Computed values

[GGA-PBEsol] ZnLa in Pm-3m, cubic, on the lattice of MgLa: density of states within about 0.2 eV of the Fermi level = 1.198 states/eV per atom, mean Fermi velocity = 3.305 10⁵ m/s, shear modulus (Hill average) = 19.88 GPa, Young's modulus (Hill average) = 46.92 GPa, elastic constant C11 = 45.15 GPa, elastic constant C12 = 14.10 GPa
[GGA-PBE] ordered TiTa0.5Nb0.5C2 in P4/mmm, tetragonal: density of states within about 0.2 eV of the Fermi level = 0.317 states/eV per atom
[revPBE] CrB-type NiB, -1.2% biaxial strain in the (100) plane: density of states within about 0.2 eV of the Fermi level = 0.287 states/eV per atom, mean Fermi velocity = 4.424 10⁵ m/s
[r²SCAN] TaS2, atomically thin sheet, two layers, turned 180°, S over S: density of states within about 0.2 eV of the Fermi level = 0.472 states/eV per atom
[vdW-DF] Ti2CuAg in P4/mmm, tetragonal: density of states within about 0.2 eV of the Fermi level = 1.404 states/eV per atom
[GGA-PBEsol] rock-salt TiC, +0.8% biaxial strain in the (001) plane: density of states within about 0.2 eV of the Fermi level = 0.151 states/eV per atom, mean Fermi velocity = 5.632 10⁵ m/s, Drude plasma energy (mean over directions) = 3.574 eV, Drude plasma energy (in the basal plane) = 3.587 eV, Drude plasma energy (along c) = 3.547 eV, resistivity times mean free path, ρλ (mean over directions) = 23.54 10⁻¹⁶ Ω m²
[GGA-PBEsol] Pd2CuIn in P-6m2: density of states within about 0.2 eV of the Fermi level = 0.414 states/eV per atom, mean Fermi velocity = 6.363 10⁵ m/s, Drude plasma energy (mean over directions) = 5.622 eV, Drude plasma energy (in the basal plane) = 5.520 eV, Drude plasma energy (along c) = 5.820 eV, resistivity times mean free path, ρλ (mean over directions) = 11.11 10⁻¹⁶ Ω m²
[GGA-PBEsol] Ir, +4.5% shear strain between [001] and [110]: density of states within about 0.2 eV of the Fermi level = 0.906 states/eV per atom, mean Fermi velocity = 7.864 10⁵ m/s, Drude plasma energy (mean over directions) = 10.77 eV, resistivity times mean free path, ρλ (mean over directions) = 3.649 10⁻¹⁶ Ω m², energy relative to the unstrained cell = 25.98 meV/atom, shear stress = 13.18 GPa; vs lab value: Ir (Fm-3m): product of resistivity and mean free path 3.8 10⁻¹⁶ Ω m² (film, 295 K, by Fuchs' model, Fuchs-Sondheimer fit of resistivity against thickness)
[GGA-PBEsol] InPd in P-6m2, hexagonal, on the lattice of LiPd: density of states within about 0.2 eV of the Fermi level = 0.238 states/eV per atom, mean Fermi velocity = 10.27 10⁵ m/s, Drude plasma energy (mean over directions) = 7.470 eV, Drude plasma energy (in the basal plane) = 6.374 eV, Drude plasma energy (along c) = 9.281 eV, resistivity times mean free path, ρλ (mean over directions) = 10.36 10⁻¹⁶ Ω m²
[r²SCAN] WV2 in Fd-3m, cubic: density of states within about 0.2 eV of the Fermi level = 0.502 states/eV per atom, shear modulus (Hill average) = 100.6 GPa, Young's modulus (Hill average) = 265.9 GPa, elastic constant C11 = 390.8 GPa, elastic constant C12 = 177.0 GPa, elastic constant C44 = 96.63 GPa
[PBEsol+D3(BJ)] Na2Zn in I4/mcm, on the lattice of Na2Au: density of states within about 0.2 eV of the Fermi level = 0.370 states/eV per atom
[GGA-PBEsol] TaN, slab cut parallel to the (11-20) plane, about 9 Å thick: density of states within about 0.2 eV of the Fermi level = 0.502 states/eV per atom
[LDA+SOC] TiNbC in P3m1, trigonal: density of states within about 0.2 eV of the Fermi level = 0.969 states/eV per atom, mean Fermi velocity = 2.616 10⁵ m/s
[r²SCAN] CaCd3 in Pm-3m, cubic, (111) surface, 13.2 Å film (remark: doubtful): density of states within about 0.2 eV of the Fermi level = 0.485 states/eV per atom
[GGA-PBEsol] HfSi in Cmmm, orthorhombic: density of states within about 0.2 eV of the Fermi level = 0.405 states/eV per atom, mean Fermi velocity = 5.278 10⁵ m/s
[GGA-PBEsol] PtCu3 in Pm-3m (remark: doubtful): density of states within about 0.2 eV of the Fermi level = 0.474 states/eV per atom, mean Fermi velocity = 5.085 10⁵ m/s